Reported measurements

Lu2O3 (Ia-3, Z = 16, diffraction) by measurement -> unit cell volume 1124 Å³, or 14.04 Å³ per atom
NbBiO4 (Pnna, 24 atoms per cell, diffraction) by measurement -> unit cell volume 331.9 Å³, or 13.83 Å³ per atom
PuOBr (P4/nmm, Z = 2) by measurement -> unit cell volume 122.5 Å³, or 20.41 Å³ per atom
SrTaO2N (alloy, I4/mcm, 20 atoms per cell, diffraction) by measurement -> unit cell volume 261.9 Å³, or 13.10 Å³ per atom
Na2TeC2 (I4/mmm, 10 atoms per cell, diffraction) by measurement -> unit cell volume 202.6 Å³, or 20.26 Å³ per atom
NiS2 (Pa-3, Z = 4, 135 K, diffraction) by measurement -> unit cell volume 182.9 Å³, or 15.24 Å³ per atom
Tb (P63/mmc, 2 atoms per cell, 293 K) by measurement -> unit cell volume 63.86 Å³, or 31.93 Å³ per atom
MnH8N4Cl2 (C2/m, 30 atoms per cell, diffraction) by measurement -> unit cell volume 300.7 Å³, or 10.02 Å³ per atom
Na3ClO (Pm-3m, 5 atoms per cell, diffraction) by measurement -> unit cell volume 90.88 Å³, or 18.18 Å³ per atom
CeZn (B2 (CsCl type), Pm-3m, Z = 1) by measurement -> unit cell volume 50.65 Å³, or 25.33 Å³ per atom
NbSe2 (4Ha, P-6m2, 12 atoms per cell) by measurement -> unit cell volume 258.7 Å³, or 21.56 Å³ per atom
Pu2C3 (body-centred cubic, I-43d, Z = 8, C-poor composition) by measurement -> unit cell volume 536.5 Å³, or 13.41 Å³ per atom
GdH3O3 (P63/m, Z = 2, diffraction) by measurement -> unit cell volume 126 Å³, or 9.00 Å³ per atom
YV4(CuO4)3 (Im-3, Z = 2, polycrystal) by measurement -> unit cell volume 387.1 Å³, or 9.68 Å³ per atom
LiPPbO4 (Pna21, Z = 8, diffraction) by measurement -> unit cell volume 734.1 Å³, or 13.11 Å³ per atom
DyTl (Pm-3m, Z = 1, diffraction) by measurement -> unit cell volume 52.44 Å³, or 26.22 Å³ per atom
Sr2AlCO3F5 (P21/c, Z = 4, diffraction) by measurement -> unit cell volume 616.6 Å³, or 12.85 Å³ per atom
La (β, cF4, Fm-3m, 4 atoms per cell, phase stable above 340 C) by measurement -> unit cell volume 149.3 Å³, or 37.31 Å³ per atom
Tl2GePbS4 (P21/c, Z = 4, diffraction) by measurement -> unit cell volume 850.4 Å³, or 26.58 Å³ per atom
TeH6C2I2 (C2/c, 44 atoms per cell, 120 K, diffraction) by measurement -> unit cell volume 801.5 Å³, or 18.22 Å³ per atom
NaYS2 (R-3m, hexagonal axes, Z = 3, 302 K, diffraction) by measurement -> unit cell volume 269.9 Å³, or 22.49 Å³ per atom
MnAgI4O12 (P-1, Z = 2, 293 K, diffraction) by measurement -> unit cell volume 535.3 Å³, or 14.87 Å³ per atom
C9H9Br2CuN2 (C2/m, Z = 4, 293 K, diffraction) by measurement -> unit cell volume 1073 Å³, or 11.66 Å³ per atom
Ca3PbO (Pm-3m, 5 atoms per cell, diffraction) by measurement -> unit cell volume 113.9 Å³, or 22.77 Å³ per atom